Computed values

* cubic rubidium trichloromanganate: HSE06 volume per atom 26.1 Å3/atom
* AgBiSBr2 in Cmcm, orthorhombic: optB86b-vdW volume per atom 25.9 Å3/atom
* orthorhombic perovskite CeLuO3: r2SCAN volume per atom 14.4 Å3/atom
* Cd(NH3)2Br2 in C2/m, monoclinic: r2SCAN+D4 volume per atom 13.4 Å3/atom
* CdZn2Se2Te in P3m1, trigonal: PBE volume per atom 27.4 Å3/atom
* Ba3In2O5Cl2 in I4/mmm, tetragonal: r2SCAN+rVV10 volume per atom 18.6 Å3/atom; vs experiment: volume 18.64 Å³/atom (diffraction)
* BeZn2S2Se in P3m1, +1.5% biaxial strain in the (0001) plane: PET-OMat-S (machine-learned potential) volume per atom 19.8 Å3/atom
* SnGe4STe4 in R3m, rhombohedral, ε_biax = +1.5% in the (11-20) plane: rev-vdW-DF2 volume per atom 27.7 Å3/atom
* Tl2(OH)Cl in P21/m, monoclinic: vdW-DF-cx volume per atom 20.9 Å3/atom
* CrFeAl2 in Fm-3m: r2SCAN volume per atom 12.8 Å3/atom
* KLiTa2S6 in R3, rhombohedral: MACE-MPA-0 (machine-learned potential) volume per atom 22.0 Å3/atom
* K2Ga3 in I4/mmm, tetragonal: PBE volume per atom 28.7 Å3/atom
* Ca3As4 in P21/c, monoclinic: r2SCAN volume per atom 24.7 Å3/atom
* platinum in Fm-3m, cubic: GFN1-xTB (tight binding) volume per atom 17.3 Å3/atom; vs experiment: volume 15.08 Å³/atom (diffraction)
* rock-salt SrO in Fm-3m: PBEsol volume per atom 16.8 Å3/atom; vs experiment: volume 17.19 Å³/atom (298 K, diffraction)
* K2TlCl3 in Cmmm: r2SCAN+rVV10 volume per atom 26.5 Å3/atom